Computed values

[r2SCAN shifted to the HSE06 gap] cubic cesium chromium hydride Cs3CrH6 (space group Fm-3m): photon energy hν at the 10 per micron onset of direct absorption = 5.66 eV, α_dir(589 nm) = 0.00 per μm, ideal solar cell efficiency for a 0.5 μm thick absorber with direct absorption only = 0.0 %
[r2SCAN shifted to the HSE06 gap] tetragonal magnesium rhodium osmium oxide MgRhOsO6 (space group P4_2nm): refractive index at 589 nm (E ⊥ c) = 2.51, nc(589 nm) = 2.50
[LDA] cubic Ni (space group Fm-3m): volume = 10 Å³/atom; vs measured: volume 10.94 Å³/atom (diffraction)
[r2SCAN+rVV10] trigonal TiAt2 (space group P-3m1), at 300 K: frequency ω at which the normalized cumulative κL of 100 nm grains reaches 50% = 39 1/cm, frequency ω at which the normalized cumulative κL of 100 nm grains reaches 90% = 70 1/cm
[r²SCAN] monoclinic silver gold aluminum fluoride Ag2AuAlF6 (space group C2/m), at 300 K: median group speed of heat-carrying modes in the direction of best heat conduction = 1.8 km s⁻¹, median heat-carrier lifetime in the most thermally conductive direction = 3.7 ps
[r²SCAN] BiNiSe (space group P213): main component Vzz of the EFG tensor at Bi = 76.9 ×10²¹ V/m², (Vxx − Vyy)/Vzz at the Bi site = 0.00, unsigned quadrupole coupling constant (QCC) of Bi = 785 MHz, highest zero-field quadrupole resonance frequency of the Bi nuclei = 131 MHz, main component Vzz of the EFG tensor at Ni = -0.23 ×10²¹ V/m², (Vxx − Vyy)/Vzz at the Ni site = 0.00
[r²SCAN] orthorhombic Mg6NiAg5 intermetallic (space group Immm): ωp = 6.97 eV, RMS Fermi velocity = 10.1 ×10⁵ m/s, ρ0λ product = 10.7 ×10⁻¹⁶ Ω m², plasma frequency along the direction where it is lowest = 6.74 eV, maximum Drude plasma frequency = 7.19 eV, electrical resistivity times electron mean free path (ρ·λ) for transport along the best axis = 10.2 ×10⁻¹⁶ Ω m²
[r²SCAN] Ti7SiN8 (space group Fm-3m): avg. on-site spring constant k of Ti = 205 N/m, avg. on-site spring constant k of Si = 200 N/m, avg. on-site spring constant k of N = 243 N/m
[r²SCAN] cubic yttrium zinc oxide Y2ZnO4 (space group Fd-3m): highest zero-field quadrupole resonance frequency of the O nuclei = 1.05 MHz
[PET-OMAD-S (machine-learned potential)] Ta4ZrNbW2Co4 (space group Amm2), +1.5% biaxial strain in the (001) plane, other dimensions held: lowest zone-center optical phonon frequency (negative if imaginary) = 76.55 1/cm
[G₀W₀@r2SCAN] zinc-blende BeS (space group F-43m): calculated fundamental band gap from G₀W₀ = 4.89 eV; vs measured: band gap 5.5 eV
[HSE06] hexagonal Rh3Cu intermetallic (space group P-6m2), (11-20) face, 6.7 Å film: WF = 4.7 eV